Calculated properties

- Ta2MoWSi2C6 [Cm], -1.2% biaxial strain in the (001) plane: PBEsol average volume per atom 12 A^3/atom
- L12-ordered Ni₃Co, ε_biax = +2.4% in the (001) plane: LDA average volume per atom 10 A^3/atom
- ordered MgSn₀.₆Ge₀.₄P₂ [Pna2₁, no. 33]: r2SCAN average volume per atom 24 A^3/atom
- La₂SiAs [Cmcm, no. 63]: r2SCAN+rVV10 average volume per atom 28 A^3/atom
- Ac₂CTe [R3̄m, no. 166]: r2SCAN average volume per atom 31 A^3/atom
- TaRuRhZn [F4̄3m, no. 216]: r2SCAN average volume per atom 14 A^3/atom
- SrMgAsI [R3̄m, no. 166]: r2SCAN+rVV10 average volume per atom 32 A^3/atom
- NiAs-type TiSe, ε_biax = -1% in the (112̄0) plane: HSE06 average volume per atom 17 A^3/atom [lab value: unstrained TiSe (P63/mmc): volume 17.06 Å³/atom (diffraction)]
- Sn₄TiS₄Se₆ [P3m1, no. 156], ε_biax = +2.25% in the (0001) plane: r2SCAN+rVV10 average volume per atom 25 A^3/atom
- ordered Ba₀.₈Sr₀.₂O [I4/m, no. 87]: AM05 average volume per atom 20 A^3/atom
- HgCdTe2 [Pbam]: HSE06+D3 average volume per atom 33 A^3/atom
- Cs₂TaOCl₅ [I4mm, no. 107]: PBEsol average volume per atom 29 A^3/atom